First-principles data

- Zr₆Mo₂TiN₃ [No. 12]: PBEsol+DMFT Sommerfeld coefficient γ 21.76 mJ/(mol K²)
- NiVBaAs₂ [No. 119]: PBEsol+DMFT Sommerfeld coefficient γ 37.935 mJ/(mol K²)
- CuBaTeO₆ [No. 163]: PBEsol+DMFT Sommerfeld coefficient γ 11.610 mJ/(mol K²)
- AlCoRuZr [No. 216]: PBEsol+DMFT Sommerfeld coefficient γ 1.360 mJ/(mol K²)
- WC-type VN [P-6m2]: PBEsol+DMFT Sommerfeld coefficient γ 0.514 mJ/(mol K²); vs expt.: VN (B1, Fm-3m): Sommerfeld coefficient = 8.6 mJ/(mol K²) (low-temperature specific heat)
- NiFe₈Y₂La [No. 160]: PBEsol+DMFT Sommerfeld coefficient γ 278.9 mJ/(mol K²)
- NbGe₂ [No. 70]: PBEsol+DMFT Sommerfeld coefficient γ 2.853 mJ/(mol K²); vs expt.: NbGe2 (P6222): Sommerfeld coefficient = 7.35 mJ/(mol K²) (by heat capacity, on a single crystal)
- AlMo [No. 227], (001) facet, d_slab = 4.6 Å: PBEsol+DMFT Sommerfeld coefficient γ 8.828 mJ/(mol K²)
- PdTe [Cmcm]: PBEsol+DMFT Sommerfeld coefficient γ 2.448 mJ/(mol K²); vs expt.: PdTe (P63/mmc): Sommerfeld coefficient = 6.3 mJ/(mol K²) (below 10 K, from the heat capacity, on a polycrystal)
- WTiSi [No. 107]: PBEsol+DMFT Sommerfeld coefficient γ 3.447 mJ/(mol K²)
- MoHf₂CN₂ [No. 44]: PBEsol+DMFT Sommerfeld coefficient γ 5.502 mJ/(mol K²)
- AlFe₂Ge [No. 123]: PBEsol+DMFT Sommerfeld coefficient γ 13.196 mJ/(mol K²)